Computed values

r2SCAN gives BaSr₂LaPt (P4/mmm) a states at Fermi level with spin-orbit coupling of 0.79 per eV per atom.

r2SCAN predicts that NpTaO₅ (C2/c) has a nearest neighbours (Np–O) of 1.95 Å and a nearest neighbours (Ta–O) of 1.95 Å.

HSE06 predicts that Al₇As₂Sb₅ (R3m) (+1% [112̄0] uniaxial strain) has a calculated band gap of 1.05 eV.

r2SCAN+U gives Cr₄Si₂O₇Br₂ (Pc) a mean Bader charge (Cr) of 1.45 e, a mean Bader charge (Si) of 3.32 e, a mean Bader charge (O) of -1.58 e and a mean Bader charge (Br) of -0.71 e.

r2SCAN with HSE06 band edges gives Sc on Y's site in YSc3Se6 (P21/m) (in the growth that favours it most) a formation energy with Fermi level in mid gap of 0.56 eV.

HSE06 gives a Hᵢ center in Mg₂SnGeN₄ (Pmn2₁) a transition level above valence band (+1/0) of 2.70 eV and a transition level below conduction band (+1/0) of 0.03 eV.

r2SCAN+rVV10 gives I41md TaAs(001) on Im-3m Ta(100), fit 3 a shortest distance across of 2.80 Å.

RPA@r2SCAN predicts that lithium niobate-type MgTiO₃ has an energy of formation of -3.17 eV per atom. When MgTiO3 (R-3) is measured, the formation enthalpy is -1570 kJ/mol (298 K, Kubaschewski's thermochemical tables).